Task: estimate the GGA-PBEsol result for a 2D form of PdV2Te6.
Answer: lattice constant a 3.231 Å, lattice constant b 19.85 Å and height between the outermost atoms 4.107 Å

Task: estimate the GGA-PBEsol result for Rh4Co5Ni [P-6m2] (under uniaxial strain of +1% in the [11-20] direction).
Answer: lattice constant a 2.587 Å, lattice constant c 20.41 Å, density 10.66 g/cm³, mean distance to the nearest neighbour 2.478 Å, shortest distance from Ni to its first shell of neighbours 2.436 Å and longest distance from Ni to its first shell of neighbours 2.613 Å

Q: What does r²SCAN give for CoCuIn [I4mm] (pressure: 12 GPa)?
A: The lattice constant a is 2.970 Å, the lattice constant c is 8.778 Å, the density is 10.18 g/cm³, the mean distance to the nearest neighbour is 2.497 Å, the shortest distance from Cu to its first shell of neighbours is 2.444 Å and the longest distance from Cu to its first shell of neighbours is 3.139 Å.

Task: estimate the r²SCAN result for BaYF5 [P4/mmm].
Answer: lattice constant a 3.859 Å, lattice constant c 6.627 Å, density 5.405 g/cm³, mean distance to the nearest neighbour 2.417 Å, shortest distance from F to its first shell of neighbours 2.293 Å and longest distance from F to its first shell of neighbours 2.834 Å

Task: estimate the r²SCAN result for a substitutional ruthenium impurity at the titanium site in perovskite YTiO3 (on 1 of 8 sublattice sites).
Answer: lattice constant a 5.704 Å, lattice constant b 7.607 Å, lattice constant c 5.287 Å, mean distance from the doped site to its 6 nearest neighbours 2.114 Å and change in volume per atom -0.292 %

Task: estimate the HSE06+D3 result for AlBrI2 [P-1] (pressure: 2 GPa).
Answer: lattice constant a 6.771 Å, lattice constant b 7.135 Å, lattice constant c 7.535 Å, density 4.354 g/cm³, mean distance to the nearest neighbour 2.387 Å and shortest distance from Br to its first shell of neighbours 2.247 Å

Task: estimate the r²SCAN result for a substitutional tantalum impurity at the titanium site in TiCu2 [Fd-3m] (on 1 of 8 sublattice sites).
Answer: lattice constant a 6.867 Å, mean distance from the doped site to its 16 nearest neighbours 2.870 Å and change in volume per atom 0.026 %

Task: estimate the GGA-PBEsol result for MnCoGe [P63/mmc].
Answer: lattice constant a 4.023 Å, lattice constant c 5.022 Å, density 8.801 g/cm³, mean distance to the nearest neighbour 2.385 Å and mean distance from Ge to its 11 nearest neighbours 2.530 Å
When MnCoGe (P63/mmc) is measured, a = 4.067, c = 5.284 Å (neutron diffraction).

Q: What does r²SCAN give for β-dichromium nitride?
A: The lattice constant a is 4.739 Å, the lattice constant c is 4.381 Å, the density is 6.899 g/cm³, the mean distance to the nearest neighbour is 1.907 Å and the shortest distance between two atoms is 1.900 Å.
In experiments on it, a = 4.8, c = 4.472 Å (N sites partially disordered) and the density is 6.51 g/cm³ (hexagonal, theoretical density).

Q: What does r²SCAN give for Fe3Ge [Pm-3n]?
A: The lattice constant a is 4.626 Å, the density is 8.055 g/cm³, the mean distance to the nearest neighbour is 2.381 Å and the mean distance from Fe to its 14 nearest neighbours is 2.688 Å.

Q: What does r²SCAN give for InGaAl3P5 [Imm2] (+0.5% biaxial strain in the (001) plane)?
A: The lattice constant a is 3.947 Å, the lattice constant b is 3.947 Å, the lattice constant c is 27.67 Å, the density is 3.238 g/cm³, the mean distance to the nearest neighbour is 2.395 Å and the shortest distance from P to its first shell of neighbours is 2.374 Å.

Q: What does r²SCAN give for D019 Ti3In?
A: The lattice constant a is 5.902 Å and the lattice constant c is 4.775 Å.
Experiment gives it a = 5.85 Å (Ni3Sn type).